Compound & Symmetry & Case & Functional & Result & experiment \\
\hline
NbIr5Ga4 & P4/mmm & (110) surface, 8.3 Å film & r²SCAN & calculated band gap 0.00 eV & - \\
CsAgCl3 & #139 & - & r2SCAN+rVV10 & free-carrier plasma energy without interband screening 2.18 eV; smallest principal Drude plasma energy ħω_p 1.71 eV; lowest plasmon energy 2.17 eV; energy width of the transparent range above the plasmon 0.00 eV; −Re(ε)/Im(ε) at a wavelength of 633 nm 0.44; solar energy absorption of an opaque layer 60 % & - \\
Mg4ZnO5 & R-3m & +0.8% biaxial strain in the (0001) plane & r²SCAN & a-axis length 3.003 angstrom; length of lattice vector c 36.33 angstrom; theoretical density 4.259 g/cm^3; avg. NN distance rNN 2.109 angstrom; minimum distance from Mg to its nearest neighbors 2.097 angstrom; distance from Mg to its farthest first-shell neighbor 2.113 angstrom & - \\
Bi2CdS4 & #12 & - & vdW-DF3-opt2 & a-axis length 13.109 angstrom; unit-cell parameter b 3.996 angstrom; length of lattice vector c 14.581 angstrom; β 116.54 deg & a = 13.12, b = 3.986, c = 14.623 Å (single crystal, 296.2 K, single-crystal X-ray diffraction, on the paper's own axes) \\
NaLi3Np2Se6 & #12 & - & r²SCAN & cohesive energy of the solid 4.00 eV atom⁻¹; theoretical density 5.81 g/cm^3; spin-orbit-corrected formation energy per atom -1.524 eV atom⁻¹ & - \\
Y6Ag2In & Immm & - & r²SCAN & heat of formation -0.28 eV atom⁻¹ & - \\
Na4CdGe2Se6 & #5 & - & HSE & calculated direct gap Eg^dir 2.91 eV; calculated energy gap including spin-orbit interaction 2.86 eV & - \\
Co2NiGe3 & #123 & - & PET-OMat-S (machine-learned potential) & heat of formation -0.03 eV atom⁻¹ & - \\